{"formula": "CrSi23O48", "sg": "P1", "case": "pH: 7", "xc": "a Pourbaix diagram (r2SCAN, with tabulated energies of ions and oxides)", "Pourbaix decomposition energy at pH 7 and 1.23 V [eV per atom]": 0.09, "atomic fraction lost to dissolution or gas evolution at pH 7 and 1.23 V (excluding O and H) [%]": 100, "volume ratio of oxygen-containing solid products to the parent phase at pH 7 and 1.23 V": 0.0}
{"formula": "Ba2Pt", "sg": "P-3m1", "case": "pH: 7", "xc": "a Pourbaix diagram (r2SCAN+rVV10, with tabulated energies of ions and oxides)", "Pourbaix decomposition energy at pH 7 and 1.23 V [eV per atom]": 4.84, "atomic fraction lost to dissolution or gas evolution at pH 7 and 1.23 V (excluding O and H) [%]": 67, "volume ratio of oxygen-containing solid products to the parent phase at pH 7 and 1.23 V": 0.2}